Computed values

Formula	Symmetry	Case	Theory	Result	lab value
UCoC2	Amm2, No. 38	no spin	r2SCAN	average volume per atom 11.7 Å³/atom	-
YCI	C2/m, No. 12	free-standing 2D crystal, 2 layers	LDA	cleavage energy Ecl 0.16 J m-2	-
BN	Fmm2, No. 42	free-standing 2D crystal, 2 layers	rev-vdW-DF2	cleavage energy Ecl 0.36 J m-2	-
CsTcH8	C2/m, No. 12	-	r2SCAN	formation enthalpy -0.12 eV/atom	-
TiCoIr2	P4mm, No. 99	-	PW91	mean density of states in a window of roughly ±0.2 eV centred on EF 1.073 states/eV per atom; mean Fermi velocity ⟨vF⟩ 2.363 10⁵ m/s	-
SrRhHgH	P-6m2, No. 187	-	PBEsol, quasi-harmonic to first order	orientationally averaged linear TEC α at T = 300 K (GGA-PBEsol) 11.1 10⁻⁶/K; PBEsol mean coefficient of linear thermal expansion (CLTE) between 300 and 1000 K 12.5 10⁻⁶/K; Grüneisen γ (PBEsol, 300 K) 1.31; PBEsol thermal pressure coefficient at 300 K 2.53 MPa/K	-
KReP2	P63/mmc, No. 194	-	r2SCAN+rVV10	calculated Kane energy at the minimum direct band gap 1.95 eV	-
C14 Laves phase TiFe2	-	transition: Curie	PBE force theorem, Monte Carlo	Curie temperature from the magnetic force theorem 843 K	-
trirutile MgSb2O6	-	-	r2SCAN	formation enthalpy -1.95 eV/atom	formation enthalpy = -1743 kJ/mol (bystromite (tetragonal), powder, 298.15 K, high-temperature oxide melt solution calorimetry)
ScIr4InAs	P4/mmm, No. 123	-	r2SCAN	bulk modulus B 208 GPa	-
Na2OsTaO6	C2/m, No. 12	-	r2SCAN	density 7.44 g/cm³; cohesive energy (E_coh) 5.69 eV/atom; DOS at EF 0.06 per eV per atom	-
KZr2CO2	P-3m1, No. 164	-	r2SCAN	density 5.29 g/cm³; E_hull (compound itself excluded from the hull) 19 meV atom⁻¹; cohesive energy (E_coh) 6.47 eV/atom; DOS at EF 0.16 per eV per atom	-